Calculated properties

Compound & Symmetry & Functional & Remark & Result & lab value \\
\hline
CsPt2P2 & I4/mmm & DFT (r2SCAN) & - & magnetic moment 0.00 μB/atom & - \\
AlB2-type titanium diboride & - & DFT (PBEsol) & - & elastic constant C33 473.8 GPa; elastic constant C44 275.2 GPa; Poisson's ratio (Hill average) 0.121; longitudinal speed of sound in a polycrystal 11.67 km/s; transverse speed of sound in a polycrystal 7.665 km/s; elastic Debye temperature 1230 K & C33 = 440 GPa (single crystal), C44 = 260 GPa (single crystal, dynamic resonance), Poisson's ratio = 0.11 (298 K), longitudinal speed of sound = 10850 m/s (ceramic, ultrasonic), transverse speed of sound = 7.31 km/s (typical polycrystalline ceramic, density 4.48 g/cm3), Debye temperature = 1217 K (from elastic constants, resonant ultrasound spectroscopy) \\
Rb3Au3Sb2 & R-3m, #166 & r²SCAN+rVV10 with independent particles and r²SCAN+rVV10's gap, where absorption reaches 1 per μm & by direct transitions alone, 0.33 eV above the indirect gap & photon energy at which absorption reaches 1 per μm 1.61 eV & - \\
K13Fe4O17 & I-4, #82 & r²SCAN+U & - & largest atomic moment 2.32 μB; magnetisation 0.24 T; lead of parallel spins over the best other order 2 meV per magnetic atom & - \\
HgMgS2 & R3m, #160 & GLLB-SC & - & electron effective mass 0.16 m_e & - \\
K2AuSb & Cmcm & DFT (PBEsol) & - & magnetic moment 0.00 μB/atom & - \\
hcp molybdenum & - & DFT (r2SCAN) & - & density 9.98 g/cm³; cohesive energy 5.13 eV/atom; states at Fermi level 1.141 per eV per atom & Mo (Im-3m): cohesive energy = 658 kJ/mol (atomisation enthalpy); Mo (cubic, Im-3m): density = 10.2 g/cm³ \\
UTeO6 & R-3 & HSE06+D3 & - & theoretical band gap 3.23 eV & - \\